Comparing methods with experiment: volume

C7H6BFO3 (P-1). Calculations give 9.35 Å³/atom with r2SCAN+rVV10. Measurements give 10.24 Å³/atom (293 K, diffraction).

K3UO2F5 (I41/a). Calculations give 17.09 Å³/atom with r2SCAN meta-GGA. In the lab it is 17.32 Å³/atom (diffraction).

Ho2CuB8O16 (Pbam). Calculations give 9.73 Å³/atom with r2SCAN meta-GGA and 9.73 Å³/atom with r2SCAN+U. Measurements give 9.81 Å³/atom (diffraction).

Pb2PtO4 (Pbam). Calculations give 15.74 Å³/atom with r2SCAN+rVV10, 16.48 Å³/atom with r2SCANh and 16.51 Å³/atom with r2SCAN meta-GGA. In the lab it is 16.30 Å³/atom (diffraction).

Nd3Co11B4 (P6/mmm). Calculations give 12.24 Å³/atom with r2SCAN meta-GGA and 12.3 Å³/atom with DFT (PBE). In the lab it is 12.37 Å³/atom (diffraction).

Rb4B9Se9 (P-1). Calculations give 25.38 Å³/atom with r2SCAN meta-GGA. In the lab it is 24.84 Å³/atom (diffraction).

ThHg2 (P63/mmc). Calculations give 25.86 Å³/atom with r2SCAN meta-GGA, 24.9 Å³/atom with DFT (PBEsol) and 26.16 Å³/atom with PET-OMat-S (machine-learned potential). In the lab it is 24.96 Å³/atom (diffraction) and 25.12 Å³/atom (diffraction).

Ti5O9 (P1). Calculations give 10.71 Å³/atom with r2SCAN+U. Measurements give 10.55 Å³/atom (diffraction).

C5H9NOS (P21/c). Calculations give 9.71 Å³/atom with r2SCAN+rVV10. Experiment gives 10.31 Å³/atom (213 K, diffraction).

Mn17Si2C4 (P21/m). Calculations give 11.27 Å³/atom with r2SCAN meta-GGA. Experiment gives 10.76 Å³/atom (293 K, diffraction).

C10H5F5Fe (P21/m). Calculations give 10.93 Å³/atom with HSE06+D3, 10.11 Å³/atom with SevenNet-l3i5+D3(BJ) (machine-learned potential) and 10.54 Å³/atom with r2SCAN+D3(BJ). Measurements give 10.81 Å³/atom (100 K, diffraction).

C8H7IO2Ru (P-1). Calculations give 12.32 Å³/atom with r2SCAN+rVV10, 12.49 Å³/atom with rVV10 and 12.57 Å³/atom with r2SCAN+D3(BJ). In the lab it is 12.93 Å³/atom (150 K, diffraction) and 13.41 Å³/atom (298 K, diffraction).

RbEuS2 (R-3m). Calculations give 29.36 Å³/atom with DFT (PBE), 29.06 Å³/atom with r2SCAN meta-GGA and 27.74 Å³/atom with DFT (PBEsol). Experiment gives 28.12 Å³/atom (293 K, diffraction).

adolfpateraite (KUO2(SO4)(OH)·H2O). Calculations give 12.34 Å³/atom with r2SCAN meta-GGA. In the lab it is 12.30 Å³/atom (293 K, diffraction) and 12.28 Å³/atom (diffraction).

NdFeO3 (Pnma). Calculations give 11.85 Å³/atom with PBE0, 12.11 Å³/atom with DFT (PBE) and 11.85 Å³/atom with HSE06 hybrid DFT. Measurements give 11.82 Å³/atom (293 K, diffraction).

TaIrSi (Pnma). Calculations give 14.67 Å³/atom with r2SCAN meta-GGA, 14.93 Å³/atom with DFT (PBE) and 14.54 Å³/atom with DFT (PBEsol). In the lab it is 14.64 Å³/atom (diffraction).